r2SCAN+U gives RbNa2PuI6 (R3) a band center ε_5p − E_VBM of occupied I states of -1.21 eV.
DFT-PBEsol gives SrMgYWO6 (Cm) a softest optical mode frequency at q = 0 (negative if unstable) of 102.4 cm⁻¹.
DFT-r2SCAN gives Sb-121 Moessbauer spectrometry of LaZn2Sb2 (Cmcm) an average isomer shift relative to InSb of -0.26 mm/s.
r2SCAN+rVV10 predicts that HgIn2Se3S (P1) has a band center ε_4p − E_VBM of occupied Se states of -2.10 eV, a 3p-projected electron count per S site in the occupied bands of 4.7 and a band center ε_3p − E_VBM of occupied S states of -2.35 eV.
DFT-r2SCAN predicts that Tb2AlGe3 (Pnma) has a mean Bader charge on terbium atoms of 1.50 e, a mean Bader charge on aluminum atoms of 1.51 e and a mean Bader charge on germanium atoms of -1.50 e.
r2SCAN+rVV10 and r2SCAN predicts that In3AlSb4 (P-43m) has a strongest IR peak position of 176 cm⁻¹, an intensity of the strongest IR band of 601 km/mol, a total IR intensity of 1187 km/mol and a maximum polar-mode LO frequency ω_LO of 300 cm⁻¹.
HSE12 gives SrPb2SnTe4 (P4/mmm) (+0.75% shear strain between [110] and [001]) a calculated minimum direct band gap of 1.200 eV.
DFT-HSE06 predicts that Fe(SeO3)2 (P21/c) has a calculated bandgap of 1.14 eV.
In the lab, Bi4GeTe7 (P-3m1) shows a formation enthalpy of -231.7 kJ/mol (powder, 298 K, EMF of concentration cells). vdW-DF3-opt2 gives Bi4GeTe7 (P-3m1) a formation energy of -0.20 eV atom⁻¹.
DFT-HSE06 gives La4YN4 (C2/m) a calculated bandgap of 0.00 eV.
r2SCAN+rVV10 and r2SCAN predicts that Cd3ZnSe4 (P-43m) has an α_e of 0.371, an e⁻ polaron binding energy of 9.8 meV, an electron effective mass including polaronic renormalisation of 0.11 m_e, an α_h of 1.00, a polaron binding energy for holes of 27 meV and a m* (hole polaron) of 1.0 m_e.
r2SCAN+U predicts that Cu2RhF6 (Pnnm) has a Cu 3d PDOS at E_F (states/eV/Cu atom) of 1.35, a Rh 4d PDOS at E_F (states/eV/Rh atom) of 0.24 and a F 2p PDOS at E_F (states/eV/F atom) of 0.070.
r2SCAN+U predicts that BaFe2(SeO3)4 (P2/c) has a main component V_zz of the EFG tensor at Ba of -5.26 ×10²¹ V/m², a barium electric field gradient (EFG) asymmetry parameter of 0.03, a magnitude of e²qQ/h at the Ba site of 30.0 MHz and a Ba NQR frequency ν_NQR (highest line) of 15.0 MHz.
DFT-HSE06 predicts that Ca5P3H (P63/mcm) has a calculated bandgap of 1.33 eV.
DFT-r2SCAN gives gamma-molybdenum monocarbide (P-6m2) (T = 300 K) a cutoff frequency for 50% of the phonon heat transport of 165 cm⁻¹ and a cutoff frequency for 90% of the phonon heat transport of 243 cm⁻¹.
DFT-r2SCAN predicts that Ba16Nb5N19 (P-1) has a hull distance of 0.0 meV/atom, a cohesive energy of 5.02 eV atom⁻¹ and a crystal density of 5.74 g cm⁻³.
DFT-r2SCAN predicts that CaCu2O4 (Pmna) has a mean Bader charge on calcium atoms of 1.63 e, a mean Bader charge on copper atoms of 1.26 e and a mean Bader charge on oxygen atoms of -1.04 e.
DFT-r2SCAN gives Nb3AuGa2 (Cmmm) a mean Bader charge on niobium atoms of 0.73 e, a mean Bader charge on gold atoms of -1.41 e and a mean Bader charge on gallium atoms of -0.39 e.
r2SCAN+U gives Ba4CrTa3O12 (Im-3m) a real part of the dielectric function at 633 nm of 2.2 and an Im(ε) at 633 nm of 0.32.
DFT-r2SCAN gives CaScMg6 (P4/mmm) a mean Bader charge on calcium atoms of 1.19 e, a mean Bader charge on scandium atoms of 0.85 e and a mean Bader charge on magnesium atoms of -0.34 e.
r2SCAN+rVV10 and r2SCAN gives RhSeF (C2/m) an α_h of 1.48, a polaron binding energy for holes of 61 meV, a m* (hole polaron) of 4.5 m_e and an average longitudinal optical (LO) phonon energy of 40 meV.
r2SCAN+rVV10 gives CsPuSn2Br8 (P-1) a hull distance of 82 meV/atom, a cohesive energy of 3.29 eV atom⁻¹, a crystal density of 4.72 g cm⁻³ and a ΔE_f with SOC of -1.337 eV atom⁻¹.
PBEsol+DMFT gives BaMnSnSb (Cmcm) a max. long-lived d moment (PM state) of 3.633 μB and a largest equal-time local magnetic moment of any d shell of 3.743 μB.
DFT-r2SCAN gives Mg2Rh5GaP2 (P4/mbm) a 4d-projected electron count per Rh site in the occupied bands of 8.4, an occupied Rh 4d band centre relative to E_F of -3.22 eV, a 4s-projected electron count per Ga site in the occupied bands of 1.2, an occupied Ga 4s band centre relative to E_F of -7.52 eV, a 4p-projected electron count per Ga site in the occupied bands of 2.4 and an occupied Ga 4p band centre relative to E_F of -3.63 eV.
In the lab, Fe0.5Ni0.5 (alloy, Fm-3m) shows an ordered moment of 2.6 μB (for Fe, neutron diffraction and magnetometry). DFT (LDA) predicts that tetrataenite (NiFe) has a mean density of states in a window of roughly ±0.2 eV centred on E_F of 0.711 states/eV per atom, an average v_F of 4.160 10⁵ m/s, an electron spin polarization in an energy window around E_F of -18.72 % and a largest local spin magnetic moment μ_spin of 2.409 μB.
DFT-HSE06 gives HgSn2Bi2 (I4/mmm) a calculated band gap in the presence of spin-orbit coupling of 0.00 eV.
r2SCAN with spin–orbit coupling gives SrCaP2 (P-62m) (remark: The undoped crystal's own electrons and holes change the coefficient by 10 μV/K or more up to 10¹⁹ per cm³ at 900 K, and the second set's often at heavier doping and lower temperature too. Those values hang on the gap, and on giving electrons and holes the same relaxation time. r2SCAN usually makes a gap too narrow. HSE06 gives these bands a gap of 1.11 eV) a S (undoped, τ ∝ 1/DOS, 600 K) of 27 μV K⁻¹ and a S (undoped, τ ∝ 1/DOS, 900 K) of 73 μV K⁻¹.
In experiments on ZnO (P63mc), the thermal conductivity is 60 W/(m K) (300 K) and the thermal conductivity is 54 W/(m K) (single crystal, along c, 300 K). In experiments on ZnO (wurtzite, P63mc), the thermal conductivity is 60 W/(m K) (in the basal plane). DFT-r2SCAN predicts that zinc monoxide (I4/m) has a softest optical mode frequency at q = 0 (negative if unstable) of 71.17 cm⁻¹, a lattice thermal conductivity at 300 K, averaged over x, y and z of 12.29 W/m·K, an in-plane (⊥ c) lattice thermal conductivity at 300 K of 10.61 W/m·K, a lattice thermal conductivity parallel to c (300 K) of 15.66 W/m·K and a directionally averaged lattice thermal conductivity at 300 K without isotope scattering of 12.72 W/m·K.
DFT-r2SCAN gives IrRh7 (Fm-3m) a formation energy of -0.01 eV atom⁻¹.
r2SCAN with HSE06 band edges gives the hydrogen interstitial (H(i)) in BeGeN2 (Pna21) (under the most favorable growth conditions for the defect) an E_form at the VBM (q = +1) of -0.21 eV and an E_form at the VBM (q = -1) of 6.37 eV.
DFT-r2SCAN predicts that NaPuF4 (P4/mmm) has a hull distance of 10 meV/atom, a cohesive energy of 5.07 eV atom⁻¹ and a crystal density of 6.60 g cm⁻³.
r2SCAN+rVV10 gives germanium(II) selenide (I4/m) an effective mass of conduction electrons within the a–b plane of 0.43 m_e and a m_e* along c of 0.21 m_e.